Computed values

formula & symmetry & system & theory & remark & calculated energy gap [eV] & experimental value \\
\hline
high tridymite (silica) & - & - & GW (G0W0@HSE06) & - & 8.93 & SiO2 (amorphous, fused silica): band gap 9.0 eV (298 K) \\
CaY2F8 & P4/mmm, No. 123 & - & HSE06 & - & 9.23 & - \\
TaNb2Au6Ga3 & Cmmm & - & LDA & - & 0.00 & - \\
KPbBiCl6 & P-31c, No. 163 & - & HSE06 & - & 4.26 & - \\
Na4LiOsO6 & C2/m, No. 12 & - & HSE06 & - & 1.55 & - \\
Mg4SnSiO8 & F-43m, No. 216 & - & HSE06 & - & 5.04 & - \\
CsScTeSe & R3m & - & HSE06 & - & 1.62 & - \\
NaPbMgCl6 & P-31c, No. 163 & - & HSE06 & - & 0.73 & - \\
Lu2NiO4 & Fd-3m, No. 227 & - & r2SCAN+U & - & 2.80 & - \\
half-Heusler LiCdP & F-43m, No. 216 & - & PBEsol & - & 0.65 & band gap 1.3 eV (half-Heusler) \\
Ta3WMn4 & Pmmm & - & r²SCAN & - & 0.00 & - \\
Ga6Al2Se5S3 & P3m1, No. 156 & at p = 1 GPa & GW (G0W0@r2SCAN) & - & 1.90 & - \\
Cu3Mn & R-3m, No. 166 & - & HSE12s & not the ground state & 0.00 & - \\
SbF3 (antimony trifluoride) & Ama2, No. 40 & - & HSE06 & - & 5.76 & optical gap 4.3 eV (UV-vis-NIR absorption edge) \\
Rb3SiH3S2 & I4cm, No. 108 & - & HSE06 & - & 4.09 & - \\
Ti3Ni3InGa2 & Amm2 & - & PBEsol & - & 0.00 & - \\
MgIn2Te2Se2 & C2, No. 5 & - & HSE06 & - & 1.89 & - \\
omeiite (OsAs2) & Pnnm & - & r2SCANh & - & 1.28 & band gap 0.9 eV (C18) \\
RbTiTe2 & R-3m & - & r²SCAN & - & 0.00 & - \\
C28H40O2 & P-1 & - & r2SCAN+rVV10 & - & 1.43 & - \\
Li12As2BiP & Imm2, No. 44 & -3.6% strain along [010], no Poisson relaxation & PBE0-1/3 & - & 1.90 & - \\
Zn4SiGe3O12 & Cm, No. 8 & biaxial ε∥ = +1%, (010) plane & HSE06 & - & 4.72 & - \\
MgFe3O5 & Cmcm & - & r²SCAN & not the ground state & 0.00 & - \\
C8H10ClN3O2 & P-1, No. 2 & - & HSE06 & - & 3.95 & - \\